Simulation summary

Au1 In6 Ni2 Pd1 (Pm, No. 6) by LDA => density of states within about 0.4 eV of the Fermi level 0.289 states/eV per atom
O1 Se2 W1 (P4/mmm, No. 123) by LDA => density of states within about 0.4 eV of the Fermi level 0.348 states/eV per atom
Ag1 Sn6 Sr1 (P4/mmm, No. 123) by TM => density of states within about 0.4 eV of the Fermi level 0.436 states/eV per atom
Co3 Hf4 Ir1 (R-3m, No. 166), neutral Co vacancy (site 1 of 2), cell size N_atoms = 32 by r²SCAN => density of states within about 0.4 eV of the Fermi level 0.447 states/eV per atom, spin polarisation near the Fermi level 59.98 %, net spin moment of the cell 12.21 μB, largest spin moment on one atom 1.581 μB
Pd2 Pt1 Sn3 Y3 (P31m, No. 157) by HSE => density of states within about 0.4 eV of the Fermi level 0.296 states/eV per atom
Ir2In3 (P-3m1) by r²SCAN => density of states within about 0.4 eV of the Fermi level 0.520 states/eV per atom
Ir4 Sr1 Y1 (F-43m, No. 216) by HSE => density of states within about 0.4 eV of the Fermi level 0.579 states/eV per atom
Mg2Rh2Si (P4/mbm) by OFR2 => density of states within about 0.4 eV of the Fermi level 0.406 states/eV per atom
Pb5 Se6 (C2/m, No. 12) by OFR2 => density of states within about 0.4 eV of the Fermi level 0.597 states/eV per atom
Cd3 F2 Sn1 (Cmcm, No. 63), under 1 GPa by GGA-PBEsol => density of states within about 0.4 eV of the Fermi level 0.198 states/eV per atom
In4 Pd3 Pt1 (R3, No. 146) by r²SCAN => density of states within about 0.4 eV of the Fermi level 0.283 states/eV per atom
Ta6MoC7 (C2/m), Sc substituting for Ta (site 1 of 3), 1 in 18 by GGA-PBEsol => density of states within about 0.4 eV of the Fermi level 0.331 states/eV per atom
Cr3 V2 (I4/mmm, No. 139), Ta on the vanadium site, 1 in every 10 substituted by LDA => density of states within about 0.4 eV of the Fermi level 0.778 states/eV per atom
CoTe (P4/nmm) by r2SCAN+rVV10+SOC => density of states within about 0.4 eV of the Fermi level 0.838 states/eV per atom
Ge4 La2 Ni3 Rh1 (C222, No. 21) by HSEsol => density of states within about 0.4 eV of the Fermi level 0.453 states/eV per atom
N6 Nb1 Ta3 Ti2 (R3, No. 146), using the Ti2NbMo3N6 cell parameters by r²SCAN => density of states within about 0.4 eV of the Fermi level 0.358 states/eV per atom
W3VS7Se (Pm) by GFN1-xTB (tight binding) (remark: doubtful: it relaxed to a cell whose proportions differ from the given one's by over 8%) => density of states within about 0.4 eV of the Fermi level 0.445 states/eV per atom
Ir1 Si1 Ta1 (Pnma, No. 62), Ag on the Ta site, 6.25% Ag-doped by GGA-PBEsol => density of states within about 0.4 eV of the Fermi level 0.378 states/eV per atom
Nb1 S6 Te2 W3 (Imm2, No. 44) by rVV10 => density of states within about 0.4 eV of the Fermi level 0.358 states/eV per atom
MgZr3N (Pm-3m) by LDA => density of states within about 0.4 eV of the Fermi level 0.577 states/eV per atom
Ga3 Np1 (P4/mmm, No. 123) by HSE (remark: not the ground state) => density of states within about 0.4 eV of the Fermi level 0.623 states/eV per atom, largest spin moment on one atom 3.341 μB [expt.: Ga3 Np1 (Pm-3m): ordered moment = 1.5 μB (for Np, Mössbauer spectroscopy)]
Cu1 Nb1 Rh2 (P4/mmm, No. 123), Ni on the Cu site, 1 in every 8 substituted by HISS => density of states within about 0.4 eV of the Fermi level 0.154 states/eV per atom
C1 Ge2 Si1 (R3m, No. 160) by r²SCAN => density of states within about 0.4 eV of the Fermi level 0.092 states/eV per atom
N1 O1 Ti2 (P4/mmm, No. 123) by LAK => density of states within about 0.4 eV of the Fermi level 0.541 states/eV per atom